compound & space group & case & method & remark & result & observed \\
\hline
CuAu(101) on KBr(001) (rock salt structure) & - & - & r2SCAN+rVV10 with HSE06 band edges & - & electron barrier 2.47 eV & - \\
C$_8$H$_{22}$MnSi$_2$ & P$\bar{1}$, triclinic & - & HSE06 & - & theoretical band gap 4.7 eV & - \\
MoW$_2$ZrScC$_5$ & P6$_3$mc, hexagonal & - & r2SCAN & - & volume 11 Å³/atom & - \\
a-As$_{20}$Sb$_{38}$Te$_{42}$ (at.%) & - & - & r2SCAN+rVV10 & a learned potential made the glass & density 5.784 g/cm³; Young's modulus 22.680 GPa; mean coordination 2.737; mean bond length 2.804 Å; formation energy 0.052 eV/atom & - \\
CsKNaF3 & P21/m & - & r2SCAN & - & hole mass (at 2° from a) 2.5 m_e; hole mass (along b) 8.0 m_e; hole mass (at 2° from the normal to the ab plane) 47 m_e & - \\
olivine-type beryllium aluminate & - & - & r2SCAN & - & volume 8 Å³/atom & volume = 8.16 Å³/atom (diffraction) \\
PdLaCa & I4mm, tetragonal & inner-shell 2p3/2 electrons of Ca atoms & HSE06 & - & binding energy from the Fermi level 345.25 eV & - \\
monolayer GaTe supported on Pt(111) & - & - & r2SCAN+rVV10 & - & unrelaxed work of separation 1.279 J/m²; spacing 2.421 Å; work function of the contact 5.819 eV; change of vacuum level on adding the sheet -1.356 eV & - \\